Simulation summary

According to G0W0@r2SCAN, plus r2SCAN's shift by spin-orbit coupling, TeI4 (space group I41/amd) (on the r2SCAN+rVV10 structure) has a calculated band gap of 2.33 eV.
At the BEEF-vdW level, trigonal MgO (space group #156) (constrained to the ZnO lattice) shows a calculated band gap of 3.52 eV. Measurements on unstrained MgO (rocksalt, Fm-3m) find a band gap of 7.5 eV (approximate value).
According to HSEsol, tetragonal Al2Ni5Cu (space group #139) has a calculated band gap of 0.00 eV.
At the r2SCAN level, tetragonal B4As3P (space group #121) shows a calculated band gap of 1.35 eV.
At the HISS level, orthorhombic InCd3La6 (space group #25) (constrained to the La6Tl3In lattice) (remark: doubtful: it relaxed to a cell whose proportions differ from the given one's by over 8%) shows a calculated band gap of 0.00 eV.
According to PBEsol, hexagonal Al2CuSi (space group #194) has a calculated band gap of 0.00 eV.
At the r2SCAN level, 211 MAX phase AlNb2C shows a calculated band gap of 0.00 eV. Experiment gives AlNb2C (P63/mmc) a band gap of 0 eV (a metal, no gap).
At the DD-RSH-CAM level, orthorhombic HfGeO4 (space group #18) shows a calculated band gap of 6.29 eV.